Crystal, Space group, observed, Method, Remark, Result
Ag2TeO3 (silver(I) tellurite), P21/c, -, r²SCAN, -, ΔE_hull 32 meV atom⁻¹; cohesive energy 3.39 eV per atom; ρ 7.09 g/cm³; energy of formation including the spin-orbit interaction -0.627 eV per atom
Fr2USe3, Cmcm, -, r2SCAN+rVV10, -, ΔE_hull 0.0 meV atom⁻¹; ρ 6.11 g/cm³; energy of formation including the spin-orbit interaction -1.484 eV per atom
Th2(BO4)(PO4), P21/c, "density 7.82 g/cm³ (monoclinic, single crystal, calculated from X-ray cell)", r²SCAN, -, ΔE_hull 0.0 meV atom⁻¹; cohesive energy 7.06 eV per atom; ρ 7.73 g/cm³; energy of formation including the spin-orbit interaction -3.379 eV per atom
U2TaS6, P21/c, -, r²SCAN, -, ΔE_hull 21 meV atom⁻¹; cohesive energy 5.66 eV per atom; ρ 7.18 g/cm³; energy of formation including the spin-orbit interaction -1.582 eV per atom
Y3PtSn2, Pnma, -, r²SCAN, -, ΔE_hull 23 meV atom⁻¹; cohesive energy 5.11 eV per atom; ρ 7.33 g/cm³; energy of formation including the spin-orbit interaction -1.013 eV per atom
Na2CeYO4, P2/m, -, r2SCAN+U, -, ΔE_hull 37 meV atom⁻¹; ρ 4.79 g/cm³
Rb3TlSb2, Ibam, -, r2SCAN+rVV10, -, ΔE_hull 28 meV atom⁻¹; cohesive energy 2.19 eV per atom; ρ 4.50 g/cm³; energy of formation including the spin-orbit interaction -0.459 eV per atom
alpha-tin monotelluride, -, "SnTe (Fm-3m): cohesive energy 568 kJ/mol (heats of formation), density 6.5 g/cm³, formation enthalpy -60.67 kJ/mol (298 K, mass spectrometry of the vapour)", r2SCAN+rVV10, -, ΔE_hull 0.0 meV atom⁻¹; cohesive energy 3.27 eV per atom; ρ 6.40 g/cm³; energy of formation including the spin-orbit interaction -0.271 eV per atom
rock-salt praseodymium mononitride, Fm-3m, density 7.49 g/cm³ (X-ray density), r²SCAN, 4f levels left out, ΔE_hull 0.0 meV atom⁻¹; ρ 7.25 g/cm³
WMo3Se2S6, P3m1, -, r2SCAN+rVV10, -, ΔE_hull 10 meV atom⁻¹; cohesive energy 5.09 eV per atom; ρ 6.09 g/cm³; energy of formation including the spin-orbit interaction -0.896 eV per atom
CoIrF6, R-3, -, r2SCAN+U, -, ΔE_hull 0.0 meV atom⁻¹; ρ 6.09 g/cm³; energy of formation including the spin-orbit interaction -1.969 eV per atom
NaCdPSe4, I-4, -, r2SCAN+rVV10, -, ΔE_hull 81 meV atom⁻¹; cohesive energy 2.93 eV per atom; ρ 3.85 g/cm³
AcSeCl, Pnma, -, r2SCAN+rVV10, -, ΔE_hull 0.0 meV atom⁻¹; cohesive energy 5.31 eV per atom; ρ 6.92 g/cm³; energy of formation including the spin-orbit interaction -2.686 eV per atom
Ce2AlVO6, P21/c, -, r2SCAN+U, -, ΔE_hull 11 meV atom⁻¹; ρ 6.60 g/cm³
BiIn3S4, Cc, -, r2SCAN+rVV10, -, ΔE_hull 118 meV atom⁻¹; cohesive energy 3.39 eV per atom; ρ 5.57 g/cm³; energy of formation including the spin-orbit interaction -0.532 eV per atom
K2NaAlP2, Ibam, "K2NaAlP2 (phase not stated): density 2.1 g/cm³ (orthorhombic, X-ray density)", r2SCAN+rVV10, -, ΔE_hull 0.0 meV atom⁻¹; cohesive energy 3.01 eV per atom; ρ 2.13 g/cm³